First-principles data

Ba2CuZrSe5 [Cmc21]
functional: r2SCAN+rVV10
volume: 27.1 Å³/atom

MgMo3Co4Ge4 [I-42m]
functional: r2SCAN+rVV10
volume: 14.6 Å³/atom

TaNb5Fe2 [I4/mmm]
functional: PET-OMat-S (machine-learned potential)
volume: 16.5 Å³/atom

Fr4KBr5 [I4/m]
functional: r2SCAN+rVV10
volume: 46.9 Å³/atom

TiZn2Al [P4/mmm]
functional: DFT-r2SCAN
volume: 14.8 Å³/atom

NaAlS2 [Pbca]
functional: r2SCAN+rVV10
volume: 21.7 Å³/atom

CaRh2GaSi [I4mm]
functional: OFR2
volume: 17.1 Å³/atom

Tl2TeI6 [P21/c]
functional: PBE+D3
volume: 39.8 Å³/atom
experiment: volume = 40.12 Å³/atom (diffraction)